DFT results

formula, space group, case, measured, theory, result
wurtzite BAs, P63mc, -, "BAs (F-43m): smallest direct gap 4.12 eV (298 K, ellipsometry); BAs (cubic (zinc blende), F-43m): band gap 1.82 eV (single crystal, 300 K, UV-visible absorption); BAs (zincblende, F-43m): density 5.22 g/cm³ (300 K)", HSEsol, computed least direct gap 3.06 eV; computed band gap with spin-orbit coupling 1.61 eV; density 5.33 g/cm³; energy above competing phases 9 meV/atom
Th2PON, P3m1, -, -, HSE06 hybrid DFT, computed least direct gap 2.18 eV; computed band gap with spin-orbit coupling 1.89 eV; computed least direct gap with spin-orbit coupling 2.12 eV
GeO₂, "Cc, No. 9", -, "GeO2 (rutile, P42/mnm): band gap 4.68 eV, optical gap 5.35 eV (direct-allowed transition)", HSE06 hybrid DFT, computed least direct gap 5.57 eV; computed band gap with spin-orbit coupling 5.54 eV
Sr5Ca3Si4, Pm, -, -, HSE06 hybrid DFT, computed least direct gap 0.84 eV; computed band gap with spin-orbit coupling 0.84 eV
6H-CsNiF₃, -, -, -, HSE06 hybrid DFT, computed least direct gap 6.15 eV
Cd₁₂Ge₁₇B₈O₅₈, "P4̄, No. 81", using the r²SCAN-relaxed structure, -, "G0W0 from r²SCAN, plus r²SCAN's shift by spin-orbit coupling", computed least direct gap 4.71 eV
CsK₃Tl₂Cl₆, "C2/m, No. 12", -, -, HSE06 hybrid DFT, computed least direct gap 5.06 eV; computed band gap with spin-orbit coupling 4.83 eV; computed least direct gap with spin-orbit coupling 4.83 eV
C₁₀H₁₈CdN₄O₈, "C2/m, No. 12", -, -, HSE06 hybrid DFT, computed least direct gap 5.54 eV; computed band gap with spin-orbit coupling 5.44 eV
CdZnGa₄S₈, "P4̄, No. 81", -, -, HSE06 hybrid DFT, computed least direct gap 3.40 eV; computed band gap with spin-orbit coupling 3.38 eV
Ag2MnO2(PO4), C2/m, -, -, HSE06 hybrid DFT, computed least direct gap 0.85 eV
Fr2LiLuI6, Fm-3m, -, -, r²SCAN+rVV10, computed least direct gap 3.67 eV; computed band gap with spin-orbit coupling 3.42 eV; computed least direct gap with spin-orbit coupling 3.42 eV
C₆H₁₆N₆O₁₀Zn, "C2/c, No. 15", -, -, HSE06 hybrid DFT, computed least direct gap 5.20 eV; computed band gap with spin-orbit coupling 5.17 eV